Calculated properties

r2SCAN+rVV10 gives the tin germanide Sn3Ge20 (Pm-3n, cubic) a ρ of 4.77 g/cm^3, an energy above the lowest-energy combination of other phases of 79 meV atom⁻¹ and a cohesive energy per atom of 3.90 eV atom⁻¹.
r2SCAN+U gives MgCr2Ge4O12 (C2, monoclinic) a C11 of 183 GPa, a C12 of 109 GPa, a C13 of 119 GPa, a C22 of 186 GPa, a C23 of 54.7 GPa and a C33 of 173 GPa.
HSE06 predicts that substitutional Ni on the Ca site in calcium silver oxide CaAg2O4 (I41/a, tetragonal) has an ε(0/+) − E_v of 0.47 eV and an E_c − ε(0/+) of 2.01 eV.
r2SCAN gives the strontium tantalum oxide Sr3Ta2O8 (C2/c, monoclinic) (at a temperature of 600 K) a phonon thermal conductivity in the a direction inside one 100 nm grain of 1.8 W/m-K, an intragrain lattice thermal conductivity along b for a grain size of 100 nm of 1.6 W/m-K and a lattice thermal conductivity along the c axis within a single 100 nm grain of 2.1 W/m-K.
r2SCAN+rVV10 predicts that tetragonal ferrous sulfide has a calculated band gap E_g of 0.55 eV. In experiments on FeS (hexagonal troilite, P-62c), the band gap is 0.04 eV.
r2SCAN with HSE06 band edges gives largely disordered RhTi on amorphous HfO2 (remark: a learned potential made the glass; doubtful) a hole barrier height of 4.053 eV.
r2SCAN+rVV10 gives C14H13CuN5O2 (P-1, triclinic) a m_e*[010] of 29 m₀.
rVV10 predicts that GeBi2Te4 (R-3m, rhombohedral) (under uniaxial strain of -1.2% in the [11-20] direction) has an electron band mass of 0.12 m₀.
r2SCAN+U gives Mg14NiMnO16 (Pmmm) (at 600 K) a cutoff frequency for 50% of the phonon heat transport of 93 1/cm and a cutoff frequency for 90% of the phonon heat transport of 320 1/cm.
r2SCAN predicts that the niobium tin germanide Nb12Sn3Ge (Pmmm, orthorhombic) has a mean atoms-in-molecules (AIM) basin volume for Nb of 17.2 Å^3, a mean atoms-in-molecules (AIM) basin volume for Sn of 22.2 Å^3 and a mean atoms-in-molecules (AIM) basin volume for Ge of 19.4 Å^3.
r2SCAN gives Zn2InAlAs2S2 (P21, monoclinic) an incompressibility of 68 GPa.
HSE06 gives the platinum scandium chloride PtSc7Cl12 (R-3, rhombohedral) a calculated band gap E_g of 1.19 eV.
r2SCAN gives Co2HfSi (P63/mmc) a rigidity modulus of 129 GPa and a modulus of elasticity of 323 GPa.
r2SCAN+rVV10 predicts that tetragonal Fe2B(101)/monoclinic Ni3Sn4(100) has a shortest nearest-neighbor distance across the interface of 1.93 Å and a work function difference (Fe2B minus Ni3Sn4) of -0.12 eV.
HSE06 with spin–orbit coupling gives electrons as charge carriers in lead zirconium oxide (Pnma, orthorhombic) a highest power factor normalised by the relaxation time at 600 K with a Seebeck coefficient of magnitude no less than 100 microvolts per K of 18 ×10¹⁰ W/(m K² s).
HISS predicts that MgHgSe2 (I-42d) has a HISS-predicted energy gap of 2.01 eV and a calculated difference between the lowest direct and fundamental band gaps (E_dir − E_g) in HISS of 0.00 eV.
r2SCAN+rVV10 predicts that BaTeSe (Imm2, orthorhombic) has a mean atoms-in-molecules (AIM) basin volume for Ba of 28.9 Å^3, a mean atoms-in-molecules (AIM) basin volume for Te of 40.9 Å^3 and a mean atoms-in-molecules (AIM) basin volume for Se of 36.0 Å^3.
r2SCAN gives intermetallic LaPt4Zn (F-43m, cubic) an interband contribution to ε_2 at 0.5 eV of 50, an interband contribution to ε_2 at 0.75 eV of 20, an interband contribution to ε_2 at 1 eV of 50, an interband contribution to ε_2 at 1.25 eV of 36, an interband contribution to ε_2 at 1.5 eV of 25 and an interband contribution to ε_2 at 2 eV of 24.
r2SCAN gives intermetallic VW2Mo3 (Cmmm, orthorhombic) a density of states at the Fermi level with spin-orbit coupling of 0.44 per eV per atom.
r2SCAN+rVV10 gives Mo3Te2Se2S2 (P3m1, trigonal) a calculated band gap E_g of 0.00 eV.
r2SCAN+rVV10 predicts that GeOF2 (Pnna, orthorhombic) has a heat of formation of -2.23 eV atom⁻¹.
r2SCAN predicts that intermetallic Nb2V3Mo (R-3m, rhombohedral) has a rigidity modulus of 71.0 GPa, a modulus of elasticity of 191 GPa, a transverse contraction ratio of 0.35, a ρ of 7.71 g/cm^3, an inverse volume compressibility of 207 GPa and a universal anisotropy factor A_U of 0.05.
r2SCAN+rVV10 predicts that the manganese vanadium selenide Mn2VSe3 (P21/m, monoclinic) has a C44 of 29.0 GPa, a C55 of 14.8 GPa, a C66 of 16.6 GPa, a C15 of 8.1 GPa, a C25 of 8.9 GPa and a C35 of 13.7 GPa.
r2SCAN+rVV10 shifted to the HSE06 gap gives Rb2HfBr2Cl4 (I4/mmm) a photon energy at which the direct absorption coefficient reaches 1 μm⁻¹ of 4.97 eV, a calculated absorption onset relative to the band gap of 0.18 eV, a photon energy at which the direct absorption coefficient reaches 10 μm⁻¹ of 5.14 eV, a direct optical absorption coefficient α at λ = 589 nm of 0.00 per μm and an ideal solar cell efficiency η (thickness L = 0.5 μm, direct absorption) of 0.0 %.
r2SCAN+rVV10 predicts that GeAt2 (P-3m1, trigonal) has an E_above_hull of 0.0 meV atom⁻¹, a ρ of 7.21 g/cm^3 and a SOC-corrected formation energy of -0.083 eV atom⁻¹.
r2SCAN gives a (110)-oriented surface of tantalum selenide TaSe4 (P4/mcc, tetragonal) (top layer Se, then Se and Ta) a directionally averaged tensile surface stress of -0.2 N/m.
r2SCAN predicts that Ca2HoSbO6 (R3) has an in-plane (ab) electron effective mass of 0.49 m₀ and an electron effective mass m_e* along the c direction of 0.46 m₀.
r2SCAN predicts that intermetallic NbWFe2Co8 (P-4m2, tetragonal) (1/1 SL) (remark: doubtful: it includes the strain energy of another functional's geometry) has a heat of formation of 0.05 eV atom⁻¹.
PBEsol gives intermetallic ScAuSn (Pnma, orthorhombic) a D(E) averaged from about 0.4 eV below to about 0.4 eV above E_F of 0.632 states/eV per atom, a G_H of 29.06 GPa, a Hill-averaged Young's modulus of 79.24 GPa, a relative total energy (P-62m phase taken as zero) of 7.34 meV atom⁻¹, a Poisson's ratio (Hill) of 0.363 and a speed of sound (longitudinal, polycrystalline) of 3.720 km s⁻¹.
r2SCAN predicts that NaZrO(PO4) (C2/c) has an effective mass m_n* for electrons 6° away from the c axis of 0.97 m₀, a m_e*[010] of 2.9 m₀ and an effective mass of conduction electrons along a direction inclined 6° to the reciprocal lattice vector a* of 4.8 m₀.
r2SCAN+rVV10 gives a-Ga2O3-GeO2-WO3 (molar ratio 33.3:40:26.7) (remark: a learned potential made the glass) a k_min(300 K) in the Cahill-Pohl model of 0.74 W/m-K, a high-temperature limit of the Cahill-Pohl minimum thermal conductivity of 0.80 W/m-K, a longitudinal elastic wave speed of 4.01 km s⁻¹ and a S-wave velocity of 2.23 km s⁻¹.
r2SCAN predicts that RbCuPdF5 (Pnma) has an electron density-of-states effective mass of 17 m₀, a N_C (300 K) of 1.7e+21 cm⁻³, an energy offset of the next same-spin conduction band of 0.00 eV, an effective mass of holes of 3.1 m₀, a hole density-of-states effective mass of 4.6 m₀ and a N_V (300 K) of 2.5e+20 cm⁻³.